GGA-PBEsol run on tetragonal SiSn₂ (I4₁/amd, no. 141) finished: mean linear thermal expansivity at 300 K = 16.51 10⁻⁶/K, heat-capacity-weighted average of the mode Grüneisen parameters at 300 K = 1.855, C_p(300 K) = 74.73 J/(mol K), S_298.15 = 125.25 J/(mol K)
PET-OMAD-S (machine-learned potential) run on cubic ordered Mo₀.₇₅W₀.₂₅ (Fm-3m, no. 225) finished: mean linear thermal expansivity at 300 K = 5.322 10⁻⁶/K, heat-capacity-weighted average of the mode Grüneisen parameters at 300 K = 1.708, C_p(300 K) = 23.54 J/(mol K), S_298.15 = 30.10 J/(mol K)
GGA-PBE run on rock-salt CsF (Fm-3m, no. 225) finished: mean linear thermal expansivity at 300 K = 43.44 10⁻⁶/K, heat-capacity-weighted average of the mode Grüneisen parameters at 300 K = 1.920, C_p(300 K) = 52.52 J/(mol K), S_298.15 = 97.12 J/(mol K); vs expt.: linear thermal expansion coefficient 31.7 10⁻⁶/K, Grüneisen parameter 1.49 (expansion), heat capacity 51.1 J/(mol K) (298 K), standard entropy 92.8 J/(mol K) (298 K)
GGA-PBE run on B1 FK finished: mean linear thermal expansivity at 300 K = 36.33 10⁻⁶/K, heat-capacity-weighted average of the mode Grüneisen parameters at 300 K = 1.630, C_p(300 K) = 50.02 J/(mol K), S_298.15 = 68.98 J/(mol K); vs expt.: linear thermal expansion coefficient 31.4 10⁻⁶/K (cubic), Grüneisen parameter 1.45 (298 K, thermal expansion), heat capacity 49 J/(mol K) (300 K), standard entropy 66.57 J/(mol K) (298 K)